First-principles data

At the r²SCAN level, Al3CoZr [Pnma] shows a PDOS(E_F) of zirconium 4d orbitals per eV per atom of Zr of 1.21, a PDOS(E_F) of cobalt 3d orbitals per eV per atom of Co of 0.87 and a PDOS(E_F) of aluminum 3p orbitals per eV per atom of Al of 0.22.
According to r2SCAN+U, CuMnO12V4 [C2] has an occupation n_2p per O atom of 4.8 and a centroid of the occupied O 2p PDOS (E_VBM = 0) of -3.91 eV.
At the r2SCAN+U level, Mg2Mn3O8 [C2/m] (absolute temperature 300 K) shows a lattice thermal conductivity κ_L of 18 W/m-K, a lattice thermal conductivity κ_pure of isotopically pure material of 18 W/m-K, a lattice thermal conductivity κ_L for 100 nm grains of 11 W/m-K, a lattice thermal diffusivity α_L of 6.3 mm²/s, a constant-volume heat capacity of 2.89 MJ/(m³ K) and an anharmonic phonon linewidth as a percentage of phonon frequency (weighted by heat capacity) of 1.1.
At the HSE level, the 3d5/2 core orbital of molybdenum in La2MoO6 [I41/acd] shows a binding energy relative to the valence band maximum of 229.18 eV.
According to r²SCAN, Al5Fe4Zn [Pmmm] has an EFG tensor eigenvalue V_zz for Zn of -3.69 ×10²¹ V/m², a η of the EFG at Zn of 0.30, a magnitude of the Zn quadrupole coupling constant of 10.9 MHz and a highest NQR transition frequency for Zn of 3.21 MHz.
At the r²SCAN level, α-Ga2O3 [R-3c] shows a c_v at 298 K of 0.491 J g⁻¹ K⁻¹.
At the r²SCAN level, AsPSiZn [Cc] (absolute temperature 600 K) shows an a-axis lattice thermal conductivity of 10 W/m-K, a κ_L,b of 9.5 W/m-K and a κ_L,c of 11 W/m-K.
According to r²SCAN, Na2O4SiZn [Pc] (absolute temperature 300 K) has a 100 × F_cubic/F_harmonic at classical thermal displacements of 17, a percentage contribution of four-phonon processes to the scattering of heat-carrying phonons of 11 and a percentage contribution of tunneling to thermal conductivity of 7.
At the r²SCAN level, C12H21NO [P-1] shows a r2SCAN E_g w/o SOC of 5.60 eV.
According to r²SCAN, the (130) face of O4SrY2 [Cmcm] (outermost layer SrO, subsurface 2 O, from the bulk band edges) has a surface electron affinity (EA) of 1.0 eV.
At the r2SCAN+rVV10, for the best-conducting or the mean polarisation level, CoNiGa2 [Fm-3m] (remark: above a zero of ε1 at 1.63 eV that is too damped to count) shows a lowest plasmon energy (best-conducting or mean polarization) of 18.04 eV.
According to SevenNet-l3i5+D3(BJ) (machine-learned potential), Ga4Sb2SeSn [I-42m] has a bulk elastic modulus of 58 GPa.
According to r²SCAN, GaO4Ta [Immm] has an average electron effective mass of 1.19 m_0.
According to HSE06 + SOC, holes in Bi3FO4 [P2/c] has a thermopower at 600 K for a doping level of 1e+18 cm⁻³ of 677 μV/K, a thermopower at 600 K for a doping level of 1e+19 cm⁻³ of 479 μV/K, a thermopower at 600 K for a doping level of 1e+20 cm⁻³ of 282 μV/K and a thermopower at 600 K for a doping level of 1e+21 cm⁻³ of 97 μV/K.
At the r²SCAN level, Sn3Te3Y10 [P-62m] shows an occupation n_4d per Y atom of 2.2, a band center ε_4d − E_F of occupied Y states of -1.93 eV, an occupation n_5s per Sn atom of 1.3, a band center ε_5s − E_F of occupied Sn states of -7.79 eV, an occupation n_5p per Sn atom of 3.2 and a band center ε_5p − E_F of occupied Sn states of -2.22 eV.
According to r2SCAN+rVV10, realgar (As4S4) [P21/c] has a volume per atom of 25 Å³ per atom. Experimentally, it has a volume of 24.99 Å³/atom (293 K, diffraction).